Simulation summary

formula  symmetry  system  method  remark  result  expt.
ordered InP₀.₈Sb₀.₂  Imm2, No. 44  -1.2% biaxial strain in the (100) plane  DFT-r2SCAN  without LO-TO splitting  maximum zone-center phonon frequency (no LO-TO splitting) 339 cm⁻¹  -
BaGe₃Mg₄  P4/mmm, No. 123  negative charge carriers (e⁻)  HSE06 with spin–orbit coupling  -  Seebeck coefficient (1e+18 cm⁻³ doping, 300 K) 36 uV/K; Seebeck coefficient (1e+19 cm⁻³ doping, 300 K) 33 uV/K; Seebeck coefficient (1e+20 cm⁻³ doping, 300 K) -12 uV/K; Seebeck coefficient (1e+21 cm⁻³ doping, 300 K) -20 uV/K  -
CaLaMn₂O₆  Pmn2₁, No. 31  -  r2SCAN+U  -  worst-axis resistivity scaling figure of merit ρ0 × λ 32.4 ×10⁻¹⁶ Ω m²; transport spin polarization 100 %  -
Ni₂Tb₂Zn  Immm, No. 71  -  DFT-r2SCAN  metallic, and in good metals electrons carry most of the heat  ratio of bulk to shear moduli (K/G) 2.83; longitudinal wave speed cL 3.90 km s⁻¹; shear wave velocity 1.91 km s⁻¹; average elastic wave velocity vm 2.14 km s⁻¹; Debye temperature TD 243 K; κL,min 0.62 W/mK  -
Ni₄Sn₄Sr₃  I4̄3m, No. 217  -  DFT-r2SCAN  -  partial DOS of Sr 4d states at EF per eV and Sr atom 0.22; partial DOS of Ni 3d states at EF per eV and Ni atom 0.21; partial DOS of Sn 5s states at EF per eV and Sn atom 0.015; partial DOS of Sn 5p states at EF per eV and Sn atom 0.25  -
NiSi(001) grown on PbS(110)  -  -  r2SCAN+rVV10  -  shortest film–substrate distance 2.14 Å  -
scheelite-type CaMoO₄  I4₁/a, No. 88  +1% biaxial strain in the (110) plane  DD-RSH-CAM  -  calculated bandgap energy 6.47 eV  unstrained CaMoO4 (I41/a): band gap = 3.87 eV (powder, optical band gap)
AlB₄N₅  R3m, No. 160  -  WC  -  calculated minimum direct band gap 3.981 eV  -
Ba₄InNb₃O₁₂  Im3̄m, No. 229  -  DFT-r2SCAN  -  lightness in the CIE L*a*b* color space 38; CIE a* -5; yellowness (b*) -8; C* (CIELAB color) 10  -
CoTi₄ (100) surface  I4/m, No. 87  14.0 Å film  MACE-MPA-0 (machine-learned potential)  -  surface energy per unit area 2.09 J m⁻²  -
C₂₀H₂₆N₄O₆  P1̄, No. 2  -  r2SCAN+rVV10  -  ΔE_hull 137 meV atom⁻¹; crystal binding energy relative to isolated atoms 4.81 eV per atom; calculated density 1.42 g/cc  -
TiNbSi4  F222  -2.4% uniaxial strain along [010]  DFT-PBEsol  -  cell volume per atom 13.8 Å³/atom  -